First-principles data

PBEsol predicts that Hf2Au in I4/mmm has a volume of 20 Å³ per atom. Experiment gives it a volume of 20.19 Å³/atom (diffraction).
PBE predicts that BiMgCs in P6_3/mmc has a volume of 45 Å³ per atom.
r2SCAN gives CoLaSiH in P4/nmm a volume of 16 Å³ per atom.
Stillinger-Weber (force field) predicts that wurtzite zinc monosulfide in P6_3mc (uniaxial [0001] strain of +1%) has a volume of 20 Å³ per atom. Experiment gives unstrained ZnS (P63mc) a volume of 19.81 Å³/atom (diffraction).
r2SCAN gives PtPd2H2 in Immm a volume of 11 Å³ per atom.
r2SCAN+rVV10 predicts that Ti2Tl2O7 in Fd-3m has a volume of 12 Å³ per atom.
r2SCAN predicts that Sn2NiPd in P-3m1 has a volume of 19 Å³ per atom.
PBE gives Cu2RhPt in I-4m2 a volume of 14 Å³ per atom.
r2SCAN gives ZnICl in I212121 a volume of 34 Å³ per atom.
r2SCAN gives D022 niobium trialuminide a volume of 16 Å³ per atom.
PBEsol gives dipotassium tetrabromopalladate in P4/mmm a volume of 33 Å³ per atom. When K2PdBr4 (P4/mmm) is measured, the volume is 33.79 Å³/atom (diffraction).
PBE predicts that 3R-AgNiO2 in R-3m has a volume of 12 Å³ per atom. Measurements on AgNiO2 (R-3m) find a volume of 11.45 Å³/atom (diffraction).
r2SCAN gives NaNCO in R3m a volume of 14 Å³ per atom. Measurements on NaNCO (R3m) find a volume of 13.93 Å³/atom (diffraction).
r2SCAN predicts that NbHfC2 in P4/mmm has a volume of 12 Å³ per atom.
r2SCAN predicts that Tl3ScY2 in P-3m1 has a volume of 26 Å³ per atom.
r2SCAN predicts that Ni3Cu2O5 in C2/m has a volume of 9 Å³ per atom.
MACE-MPA-0 (machine-learned potential) gives NaNO2 in Imm2 (+0.5% biaxial strain in the (010) plane) a volume of 14 Å³ per atom. In experiments on unstrained NaNO2 (Imm2), the volume is 13.00 Å³/atom (30 K, diffraction).
r2SCAN+D4 gives Al2TeSe in P2_1/m a volume of 29 Å³ per atom.
PBE gives TcScC2 in R-3m a volume of 11 Å³ per atom.
PBE gives Ag2La in Imma a volume of 25 Å³ per atom.
PET-MAD-S 1.6 (machine-learned potential) predicts that t-zirconium(IV) oxide (under an applied pressure of 2.5 GPa) has a volume of 11 Å³ per atom. Measurements on ZrO2 (P42/nmc) at ambient pressure find a volume of 11.13 Å³/atom (diffraction).
PBEsol predicts that GaAl3Sb4 in P3m1 has a volume of 29 Å³ per atom.
PET-MAD-S 1.6+D3(BJ) (machine-learned potential) predicts that caesium potassium antimonide in Fm-3m has a volume of 38 Å³ per atom.
PBEsol predicts that TaNbC in P3m1 has a volume of 14 Å³ per atom.